DFT results

## cubic CuLi2Ge (F-43m)
LDA results
volume per atom: 12.4 Å³/atom

## hexagonal AlMgY (P-62m)
r2SCAN results
flat-surface absorptance averaged over the solar spectrum: 38 %
quasi-static Q_LSPR (−ε1/ε2) at 300 nm: 0.30
reflectance at 300 nm: 44 %
visible light transmission (VLT) at 10 nm film thickness: 20 %
polarization-dependent reflectance difference (300 nm): 1 points
intermediate principal plasma energy normalized to the largest: 0.62

## Janus SnSSe (P3m1)
GW (G0W0 from PBE) results
calculated band gap Eg: 1.29 eV
lab value: SnSSe (alloy, P-3m1): band gap 1.59 eV (nanostructure, diffuse reflectance)

## cubic Ti2WTa (Fm-3m)
PBEsol results
K0: 180 GPa

## rhombohedral SnCaN2 (R-3m)
the Wannier-Mott model (on r²SCAN's masses and permittivity) results
exciton binding energy in the hydrogenic Wannier model: 0.046 eV
exciton Bohr radius (Wannier-Mott model): 23.8 Å

## monoclinic In2S2Br (C2/m)
optB86b-vdW results
calculated band gap Eg: 1.27 eV

## rhombohedral Al2NP (R3m)
PBE+D3(BJ) results
K0: 115 GPa

## tetragonal PdCaN (P42/mmc)
r2SCAN results
volume per atom: 16.6 Å³/atom